r2SCAN gives Ra₂PaSbO₆ in R3 a magnetic moment of 0.00 μB per atom. r2SCAN+rVV10, averaged at 300 K predicts that MgIn₂Te₄ in I4̄ has a mean hole mass of 0.74 mₑ. Measurements on K2Te (Fm-3m) find a volume of 46.50 Å³/atom (diffraction). PBEsol gives antifluorite K₂Te a volume of 43.8 Å³ per atom. r2SCAN gives La₆In₂C in Fm3̄m a formation energy of -0.45 eV per atom. r2SCAN+rVV10 predicts that LiBeN in Pnma has a calculated band gap of 3.26 eV. the learned potential PET-MAD, at its own relaxed structure and not DFT's gives Y₄Pt₄In₃ in Pbam a volume in a learned potential, at its own relaxed structure of 21.83 Å³ per atom, a formation energy in a learned potential, at its own relaxed structures of -1.010 eV per atom and an energy above rivals in a learned potential, at its own relaxed structures of 160 meV per atom. r2SCAN+rVV10 gives LiRuWO₆ in Pbcn a formation energy of -1.85 eV per atom. PBEsol predicts that cubic antiperovskite La₃AlN has a ratio of the highest to the lowest resistivity by direction of 1.00, a phonon-limited resistivity at 300 K along the best direction of 32.26 μΩ cm, a resistivity at 300 K of a square wire 8 nm wide of 46.7 μΩ cm, a Drude lifetime of the electrons at 300 K of 10.6 fs, a plasma energy in PBEsol of 3.78 eV and a phonon-limited resistivity at 77 K by Ziman's formula of 5.76 μΩ cm. r2SCAN predicts that Fe2VGa in Fm-3m has a formation energy of -0.16 eV per atom. In the lab, RbCoO2 (orthorhombic, Pbca) shows a density of 4.46 g/cm³ (powder, directly measured, not X-ray density). PBE+U gives RbCoO₂ in Pca2₁ a density of 4.19 g/cm³. r2SCAN predicts that orthorhombic Ba₂In₂O₅ has a magnetic moment of 0.00 μB per atom. Measurements on Rb2Te (phase not stated) find a density of 3.62 g/cm³ (pycnometric). r2SCAN gives antifluorite Rb₂Te a density of 3.17 g/cm³, an energy above competing phases of -168 meV/atom and a cohesive energy of 2.46 eV/atom.